Table 8. First ionization potential of some elements
Element	IE (eV)
aluminum	5.99
silicon	8.15